{"formula": "CaTaN2", "sg": "P6_3/mmc, hexagonal", "xc": "r²SCAN, for the best-conducting or the mean polarisation", "energy of the lowest plasmon for the best-conducting or the mean polarisation [eV]": 1.55}
{"formula": "Ti3O5", "sg": "C2/m", "xc": "r²SCAN+U", "density [g/cm³]": 4.15, "experimental value": "density = 4.24 g/cm³ (monoclinic, theoretical density)"}
{"formula": "NaGdO2", "sg": "I4_1/amd, tetragonal", "xc": "r²SCAN", "volume [Å³ per atom]": 14.2, "experimental value": "volume = 14.28 Å³/atom (diffraction)"}
{"formula": "BaGaSiH", "sg": "P3m1, trigonal", "xc": "r²SCAN+rVV10", "net moment [μB per atom]": 0.00}
{"formula": "Ge2STe", "sg": "R3m, rhombohedral", "case": "+1.5% equibiaxial strain in (0001), other strain components zero", "xc": "PBE0@PBE", "calculated band gap [eV]": 1.46}
{"formula": "In2GaP3", "sg": "P-3m1", "xc": "PBEsol", "elastic constant C33 [GPa]": 123.9, "elastic constant C44 [GPa]": 55.14, "Poisson's ratio (Hill average)": 0.314, "longitudinal speed of sound in a polycrystal [km/s]": 4.938, "transverse speed of sound in a polycrystal [km/s]": 2.574, "elastic Debye temperature [K]": 321.2}
{"formula": "Ca(ClO2)2", "sg": "Ccce, orthorhombic", "xc": "r²SCAN", "net moment [μB per atom]": 0.00}
{"formula": "Na2ZnSiTe4", "sg": "C2", "xc": "r²SCAN+rVV10", "volume [Å³ per atom]": 30.7}
{"formula": "BGaAs2", "sg": "P-4m2, tetragonal", "xc": "r²SCAN", "calculated smallest direct gap [eV]": 0.962}
{"formula": "Sr4Sb3", "sg": "I-43d, cubic", "xc": "r²SCAN", "density [g/cm³]": 4.75, "energy above competing phases [meV/atom]": 34, "cohesive energy [eV/atom]": 3.34, "states at Fermi level [per eV per atom]": 0.85}
{"formula": "BaCaTe4", "sg": "P4/nbm, tetragonal", "xc": "PBE", "density [g/cm³]": 5.37, "energy above competing phases [meV/atom]": 33, "cohesive energy [eV/atom]": 3.37}
{"formula": "Ca2ThS3", "sg": "P4/nmm", "xc": "r²SCAN, from the optical spectrum", "plasma energy of the free electrons [eV]": 3.21}